First-principles data

formula; space group; case; functional; remark; result; measured
Sc3Cu4Si4 (001) surface; Immm; top layer ScSi2, then Sc; r²SCAN; -; workfunction 4.63 eV; -
LiAsP2O7; C2; -; r²SCAN; -; average volume per atom 11.4 A^3/atom; -
Y2AgAuTe; Amm2; -; HSE06; -; "density of states within about 0.4 eV of the Fermi energy 0.688 states/eV per atom; formation energy referenced to the P-6m2 phases of Y2Ag2Te and Y2Au2Te -1.917 meV atom⁻¹"; -
Ca2Mg3Zn; P63/mmc; -; r²SCAN; -; "elastic constant C11 65.6 GPa; elastic constant C12 20.6 GPa; elastic constant C13 17.6 GPa; elastic constant C33 70.4 GPa; elastic constant C44 21.1 GPa"; -
Fe2RhBr8; Cm; -; r2SCAN+U+rVV10; -; "electron m* at 2° relative to the a–b plane normal 16 m₀; effective electron mass in the b direction 27 m₀"; -
La2CoPd; Amm2; -; r²SCAN; -; net magnetization 0.00 Bohr magnetons per atom; -
D03 Fe3Ga; -; -; PBEsol; -; unit-cell parameter a 5.668 Å; a = 5.812 Å
AuZn6Ga; P-1; -; r²SCAN; -; "n(Au 5d) per atom summed over filled states 9.7; occupied Au 5d band center relative to the Fermi level -5.17 eV; n(Zn 3d) per atom summed over filled states 10; occupied Zn 3d band center relative to the Fermi level -7.81 eV; n(Ga 4s) per atom summed over filled states 1.6; occupied Ga 4s band center relative to the Fermi level -6.76 eV"; -
MnNiZn2; Fm-3m; -; r²SCAN; -; net magnetization 0.95 Bohr magnetons per atom; -
SrNiZnGa; R3m; -; r²SCAN; -; "partial DOS of Sr 4d states at EF per eV and Sr atom 0.46; partial DOS of Ni 3d states at EF per eV and Ni atom 0.49; partial DOS of Zn 3d states at EF per eV and Zn atom 0.012; partial DOS of Ga 4s states at EF per eV and Ga atom 0.030; partial DOS of Ga 4p states at EF per eV and Ga atom 0.49"; -
CsVCl6; R-3; -; PBEsol; doubtful; hole effective mass (harmonic mean over directions) 2.197 m₀; -
Sr9Cu2Zn4O14; C2/m; O monovacancy, Wyckoff 4i, at 0.08 0 0.59 in direct coordinates; r2SCAN with HSE06 band edges; -; "number of singly occupied orbitals in the +2 charge state 0.00; number of singly occupied orbitals in the +1 charge state 1; number of singly occupied orbitals in the 0 charge state 0.00; number of singly occupied orbitals in the -1 charge state 1"; -
HfPtAuZn; F-43m; -; r²SCAN; -; "shear modulus 15.8 GPa; elastic modulus 46.1 GPa; Poisson's ratio σ 0.46; calculated density 15.6 g/cm^3; bulk modulus B 171 GPa; AU 0.91"; -
K2Na2VMo3O12; P4mm; (111) surface; r²SCAN; -; surface energy σ 0.99 J/m²; -
IrSiS; P21/c; at a temperature of 300 K; r²SCAN; -; "median mean free path of heat-carrying phonons 200 nm; median group speed of heat-conducting phonon modes 3.0 km/s; median lifetime of heat-carrying phonons 63 ps"; -
Ca3Ga2Si2; C2/m; -; r²SCAN; -; "interband imaginary permittivity ε″ at 0.5 eV 6.7; interband imaginary permittivity ε″ at 0.75 eV 14; interband imaginary permittivity ε″ at 1 eV 15; interband imaginary permittivity ε″ at 1.25 eV 12; interband imaginary permittivity ε″ at 1.5 eV 15; interband imaginary permittivity ε″ at 2 eV 13"; -